Simulation summary

Sr2Ag4In3Ga in P-4m2 was studied in r2SCAN, where its interband ε2 at 0.5 eV equals 63, its interband ε2 at 0.75 eV equals 40, its interband ε2 at 1 eV equals 28, its interband ε2 at 1.25 eV equals 24, its interband ε2 at 1.5 eV equals 20 and its interband ε2 at 2 eV equals 8.0.

Within r2SCAN, GaMg3Ba2Ge4 in P-4m2 is found to have a nearest-neighbour Mg–Ge distance of 2.71 angstrom, a nearest-neighbour Ga–Ge distance of 2.75 angstrom and a nearest-neighbour Ba–Mg distance of 3.58 angstrom.

Within PET-MAD-S 1.6 (machine-learned potential), the (100) surface plane of CrB-type scandium monosilicide (9.9-Å-thick slab) is found to have a surface energy per unit area of 1.92 J/m2.

TiU3Sb5 in P6_3/mcm was studied in r2SCAN+rVV10, where its density of states at the Fermi energy equals 0.66 per eV per atom.

As measured, Sm2O3 (Ia-3) has a volume of 16.25 Å³/atom (diffraction). Sm2O3 in Ia-3 (no spin) was studied in HSE06, where its cell volume per atom equals 16.3 Å^3/atom.

Within r2SCAN-L, Sn2Sc6N in P-3m1 is found to have a D(E) averaged from about 0.2 eV below to about 0.2 eV above EF of 1.275 states/eV per atom.

Within HSE06, TlLi2PO4 in I-42m (-0.5% [100] uniaxial strain) is found to have a lowest zone-center optical phonon frequency (negative if imaginary) of 39.06 cm-1.

Within HSE06, Pb3CdS2Se2 in R-3m is found to have a calculated band gap of 0.99 eV.